- Ag3I2ClBr6 (C2/m): r2SCAN meta-GGA lattice parameter a 7.504 Å, lattice parameter b 12.47 Å, c 7.903 Å, theoretical density 4.919 g/cc, avg. NN distance rNN 2.692 Å, ∠(a, c) of the conventional cell 94.04 deg
- VPd3 (Pm-3m): r2SCAN meta-GGA (remark: not the ground state) lattice parameter a 3.877 Å, theoretical density 10.55 g/cc, avg. NN distance rNN 2.741 Å, smallest first-neighbour distance of palladium 2.741 Å, maximum distance from Pd to its first-shell neighbors 2.741 Å
- CuAuSn (I4/mmm, No. 139): r2SCAN meta-GGA lattice parameter a 4.119 Å, c 12.81 Å, theoretical density 11.59 g/cc, avg. NN distance rNN 2.687 Å
- spinel mercury chromium selenide: DFT (PBE) lattice parameter a 10.886 Å; vs experiment: a = 10.753 Å (spinel, 298 K)
- SrAg2GeSi (I4mm, No. 107): r2SCAN meta-GGA lattice parameter a 4.417 Å, c 10.66 Å
- GdNi (Cmcm, No. 63): vdW-DF-cx lattice parameter a 3.685 Å, lattice parameter b 10.165 Å, c 4.190 Å; vs experiment: a = 3.764, b = 10.329, c = 4.242 Å (diffraction, on the paper's own axes)
- gallium monosulfide (R-3m, No. 166): r2SCAN+rVV10 lattice parameter a 3.589 Å, c 23.25 Å; vs experiment: a = 3.605, c = 23.45 Å (3-layer polytype, powder X-ray diffraction)
- NiB (Cmcm): r2SCAN meta-GGA lattice parameter a 2.916 Å, lattice parameter b 7.309 Å, c 2.964 Å; vs experiment: a = 2.925, b = 7.396, c = 2.966 Å (diffraction, on the paper's own axes)